Calculated properties

In3O4I (#123)
functional: OFR2
remark: doubtful: the gap is so narrow that the bands may be crossed or inverted
calculated lowest direct band-gap energy E_dir: 0.376 eV

C6H5ClN2O2 (Pc), at 1 GPa
functional: HSE06+D3(BJ)
calculated lowest direct band-gap energy E_dir: 2.380 eV

vacancy-ordered double perovskite Rb2PdBr6 (Fm-3m), (110) surface, 10.9 Å film
functional: HSE06 hybrid DFT
calculated lowest direct band-gap energy E_dir: 1.709 eV

LiInSe2 (I41/amd)
functional: HSE06@PBE
calculated lowest direct band-gap energy E_dir: 1.734 eV
expt.: LiInSe2 (Pna21): band gap 2.83 eV (300 K, UV-vis-NIR transmission)

Na6AsPS8 (#6), -2% [001] uniaxial strain
functional: PBE0
calculated lowest direct band-gap energy E_dir: 4.224 eV

Mg2CdHg4Te7 (#160)
functional: HSE12s
calculated lowest direct band-gap energy E_dir: 0.655 eV

ZrAuAl (F-43m), -1% biaxial strain in the (001) plane
functional: HSE12
calculated lowest direct band-gap energy E_dir: 0.929 eV

B1 lead monoselenide, (110) biaxial strain, ε = -1%
functional: HSE06 hybrid DFT
calculated lowest direct band-gap energy E_dir: 0.649 eV
expt.: unstrained PbSe (rocksalt, Fm-3m): smallest direct gap 0.29 eV (300 K)

TlHBr2, slab model of the (100) surface, with a thickness of about 7 Å, orientation given in the ordered crystal's own axes
functional: HISS+SOC
calculated lowest direct band-gap energy E_dir: 3.575 eV

MgHg2S2Se (#36)
functional: DFT (PBEsol)
calculated lowest direct band-gap energy E_dir: 0.513 eV

Cs2AuCl (#63)
functional: HSE06 hybrid DFT
calculated lowest direct band-gap energy E_dir: 0.944 eV

MgSb2O6 (magnesium antimonate) (#162)
functional: evGW0@PBEsol
calculated lowest direct band-gap energy E_dir: 4.907 eV
expt.: MgSb2O6 (P42/mnm): optical gap 4.3 eV (powder, optical)

chalcostibite copper antimony disulphide (#62), at 2 GPa
functional: DFT-LDA
calculated lowest direct band-gap energy E_dir: 0.751 eV
expt.: CuSbS2 (Pnma) at ambient pressure: smallest direct gap 1.6 eV (300 K, optical absorption)

ordered Mg0.25Hg0.75S (#160), (11-20) biaxial strain, ε = +4.5%
functional: PBE0-1/3
calculated lowest direct band-gap energy E_dir: 1.832 eV

LaF2I (#166), (0001) biaxial strain, ε = -3%
functional: r2SCAN+D3(BJ)
remark: doubtful: two programs disagree under rev-vdW-DF2
calculated lowest direct band-gap energy E_dir: 3.398 eV

Mg2AgInSe4 (Cm), (010) surface, 6.4 Å film
functional: HSE06 hybrid DFT
calculated lowest direct band-gap energy E_dir: 1.868 eV